{"compound": "La3Mg2In4", "space_group": "C2/m, No. 12", "method": "r²SCAN", "G-modulus [GPa]": 34.6, "elastic modulus (E) [GPa]": 84.0, "Poisson's ratio": 0.21, "calculated density [g/cm3]": 5.93, "bulk modulus of elasticity [GPa]": 46.5, "universal anisotropic index": 0.76}
{"compound": "Sr3Ag2Sn4", "space_group": "C2/m, No. 12", "method": "r²SCAN", "G-modulus [GPa]": 23.3, "elastic modulus (E) [GPa]": 59.5, "Poisson's ratio": 0.28, "calculated density [g/cm3]": 6.03, "bulk modulus of elasticity [GPa]": 43.6, "universal anisotropic index": 0.72}
{"compound": "LaNiRhAsP", "space_group": "P4/nmm, No. 129", "method": "r²SCAN", "G-modulus [GPa]": 63.1, "elastic modulus (E) [GPa]": 164, "Poisson's ratio": 0.30, "calculated density [g/cm3]": 8.03, "bulk modulus of elasticity [GPa]": 133}
{"compound": "Zr2Ni3Si4", "space_group": "Cmce, No. 64", "method": "r²SCAN", "G-modulus [GPa]": 104, "elastic modulus (E) [GPa]": 263, "Poisson's ratio": 0.26, "calculated density [g/cm3]": 6.42, "bulk modulus of elasticity [GPa]": 184, "universal anisotropic index": 0.07}
{"compound": "Na2MgSc2Te5", "space_group": "P3m1, No. 156", "method": "r²SCAN+rVV10", "G-modulus [GPa]": 19, "elastic modulus (E) [GPa]": 48}
{"compound": "LiMgCuAl", "space_group": "F-43m", "method": "PBEsol", "G-modulus [GPa]": 51, "elastic modulus (E) [GPa]": 123}
{"compound": "Ag2CuSbSe4", "space_group": "I-42m, No. 121", "method": "r²SCAN+rVV10", "G-modulus [GPa]": 13.8, "elastic modulus (E) [GPa]": 38.4, "Poisson's ratio": 0.39, "calculated density [g/cm3]": 5.88, "bulk modulus of elasticity [GPa]": 56.4, "universal anisotropic index": 0.89}
{"compound": "Sc4SeS2", "space_group": "R-3m, No. 166", "method": "r²SCAN", "G-modulus [GPa]": 47.3, "elastic modulus (E) [GPa]": 120, "Poisson's ratio": 0.27, "calculated density [g/cm3]": 3.87, "bulk modulus of elasticity [GPa]": 86.3, "universal anisotropic index": 1.2}
{"compound": "Fe4Ni3", "space_group": "P-1, No. 2", "method": "r²SCAN", "G-modulus [GPa]": 62}
{"compound": "YPd2Al3", "space_group": "P6/mmm, No. 191", "method": "r²SCAN", "G-modulus [GPa]": 72.1, "elastic modulus (E) [GPa]": 181, "Poisson's ratio": 0.26, "calculated density [g/cm3]": 6.07, "bulk modulus of elasticity [GPa]": 123, "universal anisotropic index": 0.05}
{"compound": "Nd2Zr2O7", "space_group": "Fd-3m", "method": "r²SCAN+rVV10", "G-modulus [GPa]": 95, "elastic modulus (E) [GPa]": 243, "measured": "shear modulus = 86 GPa (powder), Young's modulus = 219 GPa (powder)"}
{"compound": "La3Sb2S", "space_group": "P-3m1, No. 164", "method": "r²SCAN", "G-modulus [GPa]": 36, "elastic modulus (E) [GPa]": 90}